Computed values

According to an estimate of Ce³⁺'s light (PBEsol ΔSCF and a learned potential's force constants, scaled to measurement), bixbyite gadolinium oxide (site: Gd1) has an estimated energy of Ce³⁺'s 5d-4f emission of 2.24 eV.